Calculated properties

crystal  symmetry  system  functional  calculated electronic band gap [eV]  experimental value
Ca₂N  P-3m1  -  r²SCAN+rVV10  0.00  -
CsSrAs  P-62m  -  HSE06  0.75  -
Hf₃Se₂S₄  C2/m  -  HSE06  1.59  -
rhombohedral BaTiO₃  R3m  -  GW (G0W0 from LDA)  3.93  BaTiO3 (perovskite, P4mm): band gap 3.3 eV (approximate)
GaAlO₃  R32  -  HSE06@PBE  5.84  GaAlO3 (alloy, R-3c): band gap 6.45 eV (film, XPS energy-loss onset)
Li₂Ge₂NbB₃O₁₂  I-4  -  G0W0 with spin-orbit coupling  7.13  -
NaTlCdF₆  Imm2  -  HSE06  4.30  -
cubic double perovskite Ba₂LuBiO₆  -  -  HSE06  3.43  -
IrAsS  Pca2₁  -  HSE06  2.24  -
RbLiF₂  C2/c  -  HSE06  8.58  -
CsCl  F-43m  -  GW (G0W0 from PBE)  7.23  CsCl (Pm-3m): band gap 8.3 eV
BaPtSi  P63/mmc  -  r2SCAN  0.00  -
RbAuO₂(100) surface  Cmcm  slab thickness = 7.1 Å  HSE06@PBE  2.64  -
WNi2Os3  P21/m  no spin  PBE  0.00  -
AlBNP  P3m1  pressure: 4 GPa  GW (G0W0 from PBE)  2.01  -
zinc-blende InP  -  -  HSE06  1.51  band gap 1.35 eV (300 K)
GaAl3N4  P-4m2  +3% uniaxial strain along [001], other dimensions held  HSE06@PBE  4.43  GaAl3N4 (alloy, P63mc): band gap 5.2 eV (film, doped, 295 K, photoluminescence)
Ba₂N  R-3m  +2% biaxial strain parallel to (0001)  LDA  0.00  unstrained Ba2N (R-3m): band gap 0 eV (metallic, no gap)
KTaO₃  Pm-3m  -1.2% biaxial strain parallel to (001)  GW (G0W0 from PBE)  3.44  KTaO3 (Pm-3m): band gap 3.6 eV (n-type)
CsBiCdTe3  Cmcm  -  HSE06  1.38  -
LiAsH₆  R-3  -  PBEsol  0.00  -
Rb₂PbTe₂  Pnma  -  HSE06  1.52  -
RbHSe·H₂O  Cmc2₁  -  HSE06  4.14  -
LiI  Cmcm  on the lattice of InI  HSE06@PBE  3.76  unstrained LiI (rock salt, Fm-3m): band gap 6.1 eV (mostly low-temperature values)